DFT results

* AuSn3As2 in Immm: r2SCAN bulk modulus 71 GPa
* NbAu2AgTe4 in P-42m, No. 111: r²SCAN+rVV10 bulk modulus 30 GPa
* Ga8Mg3Sr3 in Immm, No. 71: r2SCAN bulk modulus 50 GPa
* C14H20FNOS in P21, No. 4: r²SCAN+rVV10 bulk modulus 11 GPa
* TiCr4La4BaO15 in Cmmm, No. 65: r²SCAN+U bulk modulus 194 GPa
* In3Pu in Pm-3m, No. 221: MACE-MPA-0 (machine-learned potential) (remark: not the ground state) bulk modulus 51 GPa
* hexagonal osmium monoboride: r2SCAN bulk modulus 374 GPa; vs experimental value: bulk modulus = 431 GPa (powder)
* Pd7Pt5 in Cm, No. 8: SevenNet-0 (machine-learned potential) bulk modulus 189 GPa